Y3MgPt4Sb4 in P-43m / PET-OMAD-S (machine-learned potential) / directionally averaged linear coefficient of thermal expansion (CTE) at room temperature 10.68 ppm/K / mode-averaged Grüneisen parameter at room temperature 1.867 / C<sub>p</sub> at room temperature 293.3 J/(mol K) / entropy at 298.15 K 466.6 J/(mol K)
Cu<sub>2</sub>Ga<sub>2</sub>Se<sub>3</sub>S in C2 / r2SCAN / heat capacity at 50 K and constant volume 62.4 J/(mol K) / heat capacity at 100 K and constant volume 124.8 J/(mol K) / heat capacity at 200 K and constant volume 172.8 J/(mol K) / heat capacity at 298 K and constant volume 186.4 J/(mol K) / heat capacity at 600 K and constant volume 196.0 J/(mol K) / heat capacity at 1000 K and constant volume 198.4 J/(mol K)
Ba7CaW8O32 in I-4 / r2SCAN, harmonic, at constant volume / constant-volume heat capacity at 298 K (r2SCAN, harmonic approximation) 922 J/(mol K)
Ag<sub>4</sub>Sn<sub>2</sub>Te<sub>5</sub> in R-3m / r2SCAN+rVV10 / ΔE<sub>hull</sub> 87 meV atom⁻¹ / cohesion energy 3.01 eV/atom / density of states at the Fermi level 0.47 per eV per atom / γ<sub>band</sub> 12.2 mJ/(mol K²) / volumetric mass density 6.78 g/cc / ΔH<sub>f</sub> (incl. SOC) -0.081 eV/atom
Mg3HfRh4 in R-3m / r2SCAN / ΔE<sub>hull</sub> 0.0 meV atom⁻¹ / cohesion energy 4.89 eV/atom / density of states at the Fermi level 0.39 per eV per atom / γ<sub>band</sub> 7.36 mJ/(mol K²) / volumetric mass density 8.98 g/cc / ΔH<sub>f</sub> (incl. SOC) -0.734 eV/atom
Nb<sub>3</sub>CP in Cmcm / r2SCAN / ΔE<sub>hull</sub> 13 meV atom⁻¹ / cohesion energy 6.89 eV/atom / density of states at the Fermi level 0.54 per eV per atom / γ<sub>band</sub> 6.35 mJ/(mol K²) / volumetric mass density 7.58 g/cc
BaV<sub>2</sub>(P<sub>2</sub>O<sub>7</sub>)<sub>2</sub> in P-1 / r2SCAN+U / vibrational entropy at 50 K 25 J/(mol K) / vibrational entropy at 100 K 86 J/(mol K) / vibrational entropy at 200 K 218 J/(mol K) / vibrational entropy at 298 K 338 J/(mol K) / vibrational entropy at 600 K 615 J/(mol K) / vibrational entropy at 1000 K 857 J/(mol K)
amorphous Nb39Si37Ge24 oxide / r2SCAN+rVV10 (remark: a learned potential made the glass; the cells have voids) / vibrational entropy at 300 K 2.14 k_B per atom / zero-point vibrational energy 85.2 meV atom⁻¹
Pt<sub>2</sub>Te<sub>3</sub> in R-3m / r2SCAN+rVV10 / equilibrium volume at room temperature 24.23 Å³/atom / density ρ at room temperature 10.59 g/cc / B<sub>static</sub> 51 GPa / inverse compressibility at 0 K 50 GPa / inverse compressibility at room temperature 45 GPa / heat capacity C<sub>p</sub> at room temperature 122.5 J/(mol K); vs expt.: volume 23.54 Å³/atom (diffraction)
Ba<sub>2</sub>NiIr in R3m / r2SCAN+rVV10 / ΔE<sub>hull</sub> 16 meV atom⁻¹ / cohesion energy 4.40 eV/atom / density of states at the Fermi level 0.36 per eV per atom / γ<sub>band</sub> 3.40 mJ/(mol K²) / volumetric mass density 6.60 g/cc / ΔH<sub>f</sub> (incl. SOC) -0.146 eV/atom
MgZn<sub>3</sub>Se<sub>4</sub> in P-43m / r2SCAN / equilibrium volume at room temperature 23.81 Å³/atom / density ρ at room temperature 4.68 g/cc / B<sub>static</sub> 61 GPa / inverse compressibility at 0 K 60 GPa / inverse compressibility at room temperature 59 GPa / heat capacity C<sub>p</sub> at room temperature 188.8 J/(mol K)
CuIn<sub>2</sub>AsS<sub>2</sub> in I-4m2 / r2SCAN / ΔE<sub>hull</sub> 34 meV atom⁻¹ / cohesion energy 3.43 eV/atom / density of states at the Fermi level 0.004 per eV per atom / γ<sub>band</sub> 0.06 mJ/(mol K²) / volumetric mass density 5.08 g/cc
La<sub>7</sub>RhPt<sub>4</sub> in Cm / r2SCAN / ΔE<sub>hull</sub> 15 meV atom⁻¹ / cohesion energy 5.65 eV/atom / density of states at the Fermi level 0.71 per eV per atom / γ<sub>band</sub> 20.0 mJ/(mol K²) / volumetric mass density 8.76 g/cc / ΔH<sub>f</sub> (incl. SOC) -0.984 eV/atom
V2Au in Fmmm / PBEsol+DMFT / Sommerfeld coefficient γ 7.956 mJ/(mol K²)
Ca3Pd in Pnma / r2SCAN / ΔE<sub>hull</sub> 0.0 meV atom⁻¹ / cohesion energy 3.01 eV/atom / density of states at the Fermi level 0.59 per eV per atom / γ<sub>band</sub> 5.56 mJ/(mol K²) / volumetric mass density 2.99 g/cc
C<sub>2</sub>H<sub>3</sub>K<sub>2</sub>O<sub>5</sub>P in P2<sub>1</sub>/c / r2SCAN+rVV10 / vibrational entropy at 50 K 22 J/(mol K) / vibrational entropy at 100 K 70 J/(mol K) / vibrational entropy at 200 K 153 J/(mol K) / vibrational entropy at 298 K 217 J/(mol K) / vibrational entropy at 600 K 364 J/(mol K) / vibrational entropy at 1000 K 499 J/(mol K)
Na<sub>3</sub>LiBe<sub>2</sub>F<sub>8</sub> in C2/c / r2SCAN, harmonic, at constant volume / constant-volume heat capacity at 298 K (r2SCAN, harmonic approximation) 274 J/(mol K)
BaMnTeO<sub>6</sub> in P312 / r2SCAN+U / heat capacity at 50 K and constant volume 29.7 J/(mol K) / heat capacity at 100 K and constant volume 66.6 J/(mol K) / heat capacity at 200 K and constant volume 126.9 J/(mol K) / heat capacity at 298 K and constant volume 164.7 J/(mol K) / heat capacity at 600 K and constant volume 205.2 J/(mol K) / heat capacity at 1000 K and constant volume 216.9 J/(mol K)
LaNi<sub>3</sub>Pt<sub>2</sub> in P6/mmm / r2SCAN / ΔE<sub>hull</sub> 92 meV atom⁻¹ / cohesion energy 5.39 eV/atom / density of states at the Fermi level 0.65 per eV per atom / γ<sub>band</sub> 9.18 mJ/(mol K²) / volumetric mass density 12.04 g/cc / ΔH<sub>f</sub> (incl. SOC) -0.500 eV/atom
Sr<sub>12</sub>Ag<sub>5</sub>In in Immm / r2SCAN / ΔE<sub>hull</sub> 27 meV atom⁻¹ / cohesion energy 2.34 eV/atom / density of states at the Fermi level 0.64 per eV per atom / γ<sub>band</sub> 27.2 mJ/(mol K²) / volumetric mass density 4.13 g/cc
Ta<sub>2</sub>AlC in R3m / r2SCAN / ΔE<sub>hull</sub> 17 meV atom⁻¹ / cohesion energy 7.36 eV/atom / density of states at the Fermi level 0.31 per eV per atom / γ<sub>band</sub> 2.92 mJ/(mol K²) / volumetric mass density 11.65 g/cc / ΔH<sub>f</sub> (incl. SOC) -0.586 eV/atom; vs expt.: Ta2AlC (211 MAX phase, P63/mmc): Sommerfeld coefficient 7.08 mJ/(mol K²) (low-temperature heat capacity); Ta2AlC (P63/mmc): density 11.82 g/cm³ (theoretical density from lattice parameters)
Cr<sub>3</sub>NiB<sub>6</sub> in Amm2 / r2SCAN / ΔE<sub>hull</sub> 22 meV atom⁻¹ / cohesion energy 5.55 eV/atom / density of states at the Fermi level 0.40 per eV per atom / γ<sub>band</sub> 9.3 mJ/(mol K²) / volumetric mass density 5.84 g/cc
LaRh<sub>2</sub>B<sub>2</sub>O in I4/mmm, +1.5% [110]/[001] shear strain / PBEsol+DMFT / Sommerfeld coefficient γ 5.040 mJ/(mol K²)
Ba<sub>2</sub>GaAmSe<sub>5</sub> in P-1 / r2SCAN+rVV10 / ΔE<sub>hull</sub> 8 meV atom⁻¹ / cohesion energy 4.44 eV/atom / density of states at the Fermi level 0.21 per eV per atom / γ<sub>band</sub> 4.41 mJ/(mol K²) / volumetric mass density 6.14 g/cc / ΔH<sub>f</sub> (incl. SOC) -1.826 eV/atom
Ce<sub>5</sub>ON<sub>4</sub> in Immm / r2SCAN / ΔE<sub>hull</sub> 4 meV atom⁻¹ / cohesion energy 6.19 eV/atom / density of states at the Fermi level 0.65 per eV per atom / γ<sub>band</sub> 15.3 mJ/(mol K²) / volumetric mass density 7.84 g/cc
V<sub>6</sub>NO in R-3 / PBEsol+DMFT / Sommerfeld coefficient γ 20.576 mJ/(mol K²)
B2 TiPt / PBEsol+DMFT / Sommerfeld coefficient γ 7.440 mJ/(mol K²)
LaNiO<sub>2</sub> in P4/mmm, -3% equibiaxial strain in (100), other strain components zero / PBEsol+DMFT / Sommerfeld coefficient γ 21.180 mJ/(mol K²)
Ca<sub>2</sub>AgGaN in P2<sub>1</sub>/m / r2SCAN / ΔE<sub>hull</sub> 73 meV atom⁻¹ / cohesion energy 3.56 eV/atom / density of states at the Fermi level 0.28 per eV per atom / γ<sub>band</sub> 3.35 mJ/(mol K²) / volumetric mass density 4.58 g/cc
CoZn<sub>3</sub> in P6<sub>3</sub>/mmc / r2SCAN, quasi-harmonic to first order, at constant pressure, with the electrons' part, if any / constant-pressure heat capacity C<sub>p</sub> at room temperature computed with the r2SCAN functional 99.2 J/(mol K)
Ba<sub>4</sub>Mn<sub>3</sub>ScO<sub>12</sub> in R-3m / r2SCAN+U / heat capacity at 50 K and constant volume 76 J/(mol K) / heat capacity at 100 K and constant volume 182 J/(mol K) / heat capacity at 200 K and constant volume 328 J/(mol K) / heat capacity at 298 K and constant volume 402 J/(mol K) / heat capacity at 600 K and constant volume 470 J/(mol K) / heat capacity at 1000 K and constant volume 488 J/(mol K)
Ru<sub>3</sub>Rh<sub>5</sub> in Pmm2 / r2SCAN / ΔE<sub>hull</sub> 19 meV atom⁻¹ / cohesion energy 5.75 eV/atom / density of states at the Fermi level 1.12 per eV per atom / γ<sub>band</sub> 21.04 mJ/(mol K²) / volumetric mass density 12.44 g/cc